Simulation summary

Crystal & Symmetry & System & Functional & Bulk modulus [GPa] & experiment \\
\hline
SnN3 & No. 166 & - & PBEsol & 106 & - \\
cubic boron nitride & - & under uniaxial strain of +3.6% in the [001] direction & PBEsol & 353 & unstrained BN (zinc blende, F-43m): bulk modulus 395 GPa (single crystal, 295 K, x-ray diffraction in diamond anvil cell) \\
α-MgH2 & P42/mnm & +0.5% uniaxial strain along [110] & PBEsol & 51 & unstrained MgH2 (TiO2 type, P42/mnm): bulk modulus 45 GPa \\
rock-salt magnesia & - & - & PBE & 149 & bulk modulus 163 GPa (periclase, adiabatic) \\
fluorite-type platinum dialuminide & - & - & PBEsol & 140 & - \\
Al2Ni & No. 164 & - & PBEsol & 121 & - \\
ordered NaBr0.5Cl0.5 & No. 123 & - & PBE & 22 & - \\
SbIn & C2/m & - & PBEsol & 51 & SbIn (zincblende, F-43m): bulk modulus 47.4 GPa \\